Computed values

We ran r2SCAN+rVV10 on ThZrCl8 [C2, monoclinic] and found that its volume is 27 Å³ per atom.
We ran PBEsol on ordered Hf0.5Zr0.25Ti0.25O2 [Cmmm, orthorhombic] and found that its lowest optical phonon at the zone centre (negative if imaginary) is 80.85 cm⁻¹, its mean electronic relative permittivity is 5.521 and its long-wavelength refractive index (mean over directions) is 2.350.
When the (010) facet of ordered Ga0.5Al0.5As [Cm, monoclinic] (film thickness 10.0 Å) is calculated with PET-MAD-S 1.6+D3(BJ) (machine-learned potential), the surface energy is 0.8 J/m².
When CsFeUO5 [P-3m1, trigonal] is calculated with r2SCAN+U, the largest atomic moment is 3.65 μB, the magnetisation is 0.00 T and the lead of parallel spins over the best other order is -135 meV per magnetic atom.
When TiTaC2 [R-3m] is calculated with LDA, the density of states within about 0.2 eV of the Fermi level is 0.294 states/eV per atom, the mean Fermi velocity is 6.800 10⁵ m/s, the Drude plasma energy (mean over directions) is 6.146 eV, the Drude plasma energy (in the basal plane) is 6.090 eV, the Drude plasma energy (along c) is 6.256 eV and the resistivity times mean free path, ρλ (mean over directions) is 9.492 10⁻¹⁶ Ω m².
When Rb2CaSnF6 [R-3] is calculated with r2SCAN (remark: without LO-TO splitting), the highest zone-center phonon is 434 cm⁻¹.
We ran PBE on a neutral vacancy on the nickel sublattice (V_{Ni}) in CaNi2Si2 [I4/mmm, tetragonal] (25-atom supercell, referenced to the pure elements) and found that its formation energy is 1.7 eV.
When VTcCl6 [R-3, rhombohedral] is calculated with r2SCAN+U, the magnetic moment is 0.0 μB per atom.
When BN [F-43m] (-1% biaxial strain in the (111) plane) is calculated with LDA, the electron effective mass is 0.38 electron masses.
We ran PBE on Li2Sn [Fm-3m, cubic] and found that its magnetic moment is 0.0 μB per atom.
When AgMgPdSn [F-43m] is calculated with PBEsol, the formation energy is -0.4 eV per atom.
When Zr2TiC3 [I4/mmm, tetragonal] is calculated with PET-OMAD-S (machine-learned potential), the bulk modulus is 218 GPa.
When Sr2PI [R-3m] is calculated with HSE06@PBE, the theoretical smallest direct gap is 2.415 eV.
When InGa3O6 [Cm] is calculated with r2SCAN+rVV10, the lowest optical vibration is 89 cm⁻¹, the highest vibration at Γ, with the longitudinal shift is 783 cm⁻¹ and the total width of the hyperbolic ranges is 451 cm⁻¹.
We ran r2SCAN, from the Fermi surface on Li5BCH2 [P-6m2, hexagonal] and found that its mean plasma frequency is 4.01 eV.
We ran r2SCAN on Sr2NiRhO6 [Fm-3m, cubic] and found that its largest atomic moment is 1.69 μB, its magnetisation is 0.00 T and its lead of parallel spins over the best other order is -2 meV per magnetic atom.
In experiments on ZnWO4 (P2/c), the highest zone-centre phonon is 906 cm⁻¹ (Raman spectroscopy). We ran r2SCAN on ZnWO4 [P2/c] and found that its highest vibration at Γ, without the longitudinal shift is 901 cm⁻¹, its strongest Raman line between 120 and 400 cm⁻¹ is 344 cm⁻¹, its scattering efficiency of the strongest Raman line between 120 and 400 cm⁻¹ is 246.1 10⁻⁹ per cm and steradian, its scattering efficiency of all the Raman lines between 120 and 400 cm⁻¹, longitudinal ones aside is 599.2 10⁻⁹ per cm and steradian and its share of the strongest Raman line between 120 and 400 cm⁻¹ in the spectrum's area is 11 %.
We ran r2SCAN on GeSi3 [P-4m2] (+3.6% biaxial strain in the (110) plane, other dimensions held) and found that its energy relative to the unstrained cell is 33.11 meV/atom and its mean in-plane stress, positive in tension is 6.662 GPa.
We ran PBEsol on B2 HfRu [Pm-3m] (remark: without LO-TO splitting) and found that its highest zone-center phonon is 172 cm⁻¹.
When tetragonal yttrium dicarbide [I4/mmm, tetragonal] is calculated with PET-OMat-S (machine-learned potential), the lowest optical phonon at the zone centre (negative if imaginary) is 316.9 cm⁻¹.
We ran r2SCAN on BeGeF4 [P21/m, monoclinic] and found that its theoretical least direct gap is 5.95 eV.
When zinc-blende hafnium carbide [F-43m, cubic] is calculated with vdW-DF-cx, the volume is 16 Å³ per atom.
We ran LDA on WTaCSi [P3m1, trigonal] and found that its theoretical band gap is 0.0 eV.
We ran r2SCAN on Cs4FeS2I2 [Immm] and found that its largest atomic moment is 3.00 μB, its magnetisation is 0.00 T and its lead of parallel spins over the best other order is -370 meV per magnetic atom.
As measured, Fe2O3 (α, R-3c) has an ordered moment of 4.9 μB (for Fe). As measured, Fe2O3 (γ, Fd-3m) has a saturation magnetisation of 0.5 T (powder, single-domain recording particles). When ferric oxide [Cmc21, orthorhombic] is calculated with r2SCAN+U, the largest atomic moment is 3.87 μB, the magnetisation is 0.00 T and the lead of parallel spins over the best other order is -232 meV per magnetic atom.
Experimentally, Ga2CrS4 (spinel, Fd-3m) has a density of 4.31 g/cm³ (X-ray density). We ran r2SCAN+rVV10 on Ga2CrS4 [C2/m, monoclinic] and found that its density is 3.77 g/cm³ and its cohesive energy is 4.00 eV/atom.
We ran r2SCAN on Cs2BiInF6 [Fm-3m, cubic] and found that its density is 5.12 g/cm³ and its cohesive energy is 3.70 eV/atom.
We ran r2SCAN+rVV10 on BaAgSeF [P4/nmm, tetragonal] and found that its change of the mean refractive index with pressure is 6.40 10⁻³ per GPa, its largest stress-optic coefficient is 14.77 per TPa, its largest acousto-optic figure of merit for longitudinal sound is 4.97 10⁻¹⁵ s³/kg and its largest Brillouin figure n⁷p²/ρv is 181 10⁻⁹ m² s/kg.
As measured, LiNbO3 (R3c) at ambient pressure has a volume of 10.62 Å³/atom (293 K, diffraction). We ran LAK on ferroelectric lithium niobate [R3c, rhombohedral] (under 4 GPa) and found that its volume is 11 Å³ per atom.
When Zr7B10N2 [R-3m, rhombohedral] is calculated with r2SCAN, the volume is 11 Å³ per atom.
We ran PBE on Li4Pb7 [Immm, orthorhombic] and found that its volume is 26 Å³ per atom.
When BiScO3 [R3c] is calculated with r2SCAN, the formation energy is -2.5 eV per atom.